Formula & Symmetry & Case & lab value & Method & Remark & Result \\
\hline
cubic BaZrO3 & Pm-3m & - & electronic permittivity 4 & PBEsol & - & direction-averaged optical dielectric constant 4.944; mean long-wavelength refractive index 2.224; birefringence (n$_e$ − n$_o$) 0.000 \\
Na7LiO4 & P-43m & - & - & PBE & - & direction-averaged optical dielectric constant 3.192; mean long-wavelength refractive index 1.786; birefringence (n$_e$ − n$_o$) 0.000 \\
trigonal YGaN$_2$ & P3m1 & - & - & PBEsol & doubtful & direction-averaged optical dielectric constant 7.356; mean long-wavelength refractive index 2.712 \\
B2NP & Amm2 & - & - & PBE+D3(BJ) & doubtful & direction-averaged optical dielectric constant 8.257; mean long-wavelength refractive index 2.873 \\
tetragonal GaAlSb$_2$ & I$\bar{4}$2d & - & - & PBEsol & doubtful & direction-averaged optical dielectric constant 14.79; mean long-wavelength refractive index 3.845 \\
cubic NaLi$_3$O$_2$ & Pn$\bar{3}$m & - & - & PBEsol & - & direction-averaged optical dielectric constant 3.011; mean long-wavelength refractive index 1.735; birefringence (n$_e$ − n$_o$) 0.000 \\
monoclinic AlCl3 & No. 12 & +1% [010] uniaxial strain & unstrained AlCl3 (C2/m): refractive index 1.56 (at 589 nm) & LDA & - & direction-averaged optical dielectric constant 3.193; mean long-wavelength refractive index 1.787 \\
tetragonal Cd$_2$ZnSe$_3$ & I$\bar{4}$m2 & - & - & PBEsol & doubtful & direction-averaged optical dielectric constant 8.468; mean long-wavelength refractive index 2.910 \\
monoclinic Sn$_3$Ge$_2$SiN$_8$ & Pm & - & - & PBEsol & doubtful & direction-averaged optical dielectric constant 5.749; mean long-wavelength refractive index 2.398 \\
tetragonal LiCuGa$_2$Te$_4$ & I$\bar{4}$ & - & - & PBEsol & doubtful & direction-averaged optical dielectric constant 10.69; mean long-wavelength refractive index 3.269 \\
tetragonal InBN$_2$ & P$\bar{4}$m2 & - & - & PBEsol & doubtful & direction-averaged optical dielectric constant 8.268; mean long-wavelength refractive index 2.875 \\
tetragonal Zn$_3$STe$_2$ & I$\bar{4}$m2 & - & - & PBEsol & doubtful & direction-averaged optical dielectric constant 8.366; mean long-wavelength refractive index 2.892 \\
tetragonal YScInN$_3$ & I4mm & - & - & PBEsol & doubtful & direction-averaged optical dielectric constant 10.70; direction-averaged lattice contribution to the thermal conductivity at 300 K 6.848 W/m-K; 300 K lattice thermal conductivity (LTC) transverse to the c axis 8.199 W/m-K; κ$_L$ along the c axis at 300 K 4.147 W/m-K; orientation-averaged phonon thermal conductivity at 300 K for isotopically pure material 6.851 W/m-K; mean long-wavelength refractive index 3.271 \\
t-HfO$_2$ & - & - & HfO2 (phase not stated): electronic permittivity 4 (refractive index squared) & PBE & - & direction-averaged optical dielectric constant 5.024 \\
wurtzite ZnO & P63mc & +1.5% shear strain between [11-20] and [0001] & unstrained ZnO (wurtzite, P63mc): electronic permittivity 3.75 & LDA & doubtful & direction-averaged optical dielectric constant 5.282 \\
Tl3TaO4 & I-43m & - & - & PBEsol & - & direction-averaged optical dielectric constant 5.814; mean long-wavelength refractive index 2.411; birefringence (n$_e$ − n$_o$) 0.000 \\
GaBAs2 & P-4m2 & - & - & PBEsol & doubtful & direction-averaged optical dielectric constant 13.32; mean long-wavelength refractive index 3.650 \\
TiSi3C4 & P-4m2 & - & - & PBEsol & doubtful & direction-averaged optical dielectric constant 9.869; mean long-wavelength refractive index 3.142 \\
cubic Ta$_3$NbRu$_4$Sb$_4$ & P$\bar{4}$3m & - & - & PBEsol & doubtful & direction-averaged optical dielectric constant 20.20; mean long-wavelength refractive index 4.494 \\
Al3As2Sb & Imm2 & +1% biaxial strain in the (001) plane & - & PBEsol & doubtful & direction-averaged optical dielectric constant 10.68 \\
rutile (TiO$_2$) & - & uniaxial strain ε = -1% along [100] & unstrained TiO2 (rutile, P42/mnm): electronic permittivity 7.3 (square of refractive index), refractive index 2.903 (at 589 nm, higher of two principal indices) & PBEsol & - & direction-averaged optical dielectric constant 7.968; mean long-wavelength refractive index 2.823 \\
rhombohedral NaNbO$_3$ & R3m & - & - & PBEsol & - & direction-averaged optical dielectric constant 5.188 \\
orthorhombic AsTaO$_4$ & Cmmm & - & - & PBEsol & doubtful & direction-averaged optical dielectric constant 9.744 \\
zinc-blende BeTe & - & at 6 gigapascals & BeTe (F-43m) at ambient pressure: refractive index 2.65 (at 589 nm); BeTe (zinc blende, F-43m) at ambient pressure: electronic permittivity 7 (298 K, infrared reflection) & PBEsol & - & direction-averaged optical dielectric constant 7.822; mean long-wavelength refractive index 2.797; birefringence (n$_e$ − n$_o$) 0.000 \\
rhombohedral Na$_3$SI & R3m & - & - & PBE & - & direction-averaged optical dielectric constant 3.409; mean long-wavelength refractive index 1.846; birefringence (n$_e$ − n$_o$) 0.000 \\
rhombohedral NaTaO$_3$ & R3c & - & - & PBEsol & - & direction-averaged optical dielectric constant 5.276; mean long-wavelength refractive index 2.297; birefringence (n$_e$ − n$_o$) 0.016 \\
tetragonal InAl$_2$PAs$_2$ & I$\bar{4}$m2 & - & - & PBEsol & doubtful & direction-averaged optical dielectric constant 10.40; direction-averaged lattice contribution to the thermal conductivity at 300 K 16.67 W/m-K; 300 K lattice thermal conductivity (LTC) transverse to the c axis 19.68 W/m-K; κ$_L$ along the c axis at 300 K 10.65 W/m-K; orientation-averaged phonon thermal conductivity at 300 K for isotopically pure material 16.70 W/m-K; mean long-wavelength refractive index 3.225 \\
zinc-blende GaP & F$\bar{4}$3m & -2% (111) biaxial strain & unstrained GaP (F-43m): electronic permittivity 9.1 (300 K), refractive index 3.02 & PBE+D4 & - & direction-averaged optical dielectric constant 10.16; mean long-wavelength refractive index 3.188 \\
GaBP2 & P3m1 & - & - & PBEsol & doubtful & direction-averaged optical dielectric constant 10.50; direction-averaged lattice contribution to the thermal conductivity at 300 K 57.75 W/m-K; 300 K lattice thermal conductivity (LTC) transverse to the c axis 63.03 W/m-K; κ$_L$ along the c axis at 300 K 47.19 W/m-K; orientation-averaged phonon thermal conductivity at 300 K for isotopically pure material 61.32 W/m-K; mean long-wavelength refractive index 3.240 \\
zinc-blende CdTe & F-43m & - & electronic permittivity 7.1, refractive index 2.7 (at 3000 nm) & PBEsol & doubtful & direction-averaged optical dielectric constant 9.679; mean long-wavelength refractive index 3.111 \\
cubic Al$_4$AsP$_3$ & P$\bar{4}$3m & - & - & PBEsol & doubtful & direction-averaged optical dielectric constant 8.605; mean long-wavelength refractive index 2.933 \\
Ba4SeO3 & Pm-3m & - & - & PBEsol & - & direction-averaged optical dielectric constant 4.860; mean long-wavelength refractive index 2.205; birefringence (n$_e$ − n$_o$) 0.000 \\